Within HSE06 hybrid DFT, the (010) surface of Sr3Ge2B6O16 (P-1) (ending in Sr over O, from the bulk band edges) is found to have a surface electron affinity (EA) of 0.18 eV.
chalcopyrite-type CuPN2(101) surface (top layer half a plane of Cu, then N, from the bulk band edges) was studied in r2SCAN meta-GGA, where its surface electron affinity (EA) equals 3.58 eV.
Within HSE06 hybrid DFT, the (110) surface of stannite Cu2HgSiTe4 (I-42m) (ending in Te over 2 Cu, from the bulk band edges) is found to have a surface electron affinity (EA) of 4.80 eV.
Sr2FeUO6(10-1) surface (P2_1/c, no. 14) (top layer O, then O, from the bulk band edges) was studied in HSE06 hybrid DFT, where its surface electron affinity (EA) equals 3.05 eV.
Within r2SCAN meta-GGA, type-I clathrate silicon(100) surface (Pm-3n, no. 223) (top layer 2 Si, then 4 Si, from the bulk band edges) is found to have a surface electron affinity (EA) of 4.07 eV. Experimentally, Si (Fd-3m) has a surface electron affinity of 3.83 eV ((100) face, angle-resolved UPS).
Within r2SCAN+D3(BJ), the (010) surface of Ti2Se3 (P21/m) (5.3 Å film) is found to have a surface electron affinity (EA) of 4.85 eV.
The (010) surface of Rb2Be2Si2O7 (Pnn2) (ending in Rb2O over Si, from the bulk band edges) was studied in HSE06 hybrid DFT, where its surface electron affinity (EA) equals -0.65 eV.
Within r2SCAN meta-GGA, the (011) surface of TcP3 (Pnma) (ending in P over TcP2, from the bulk band edges) is found to have a surface electron affinity (EA) of 4.38 eV.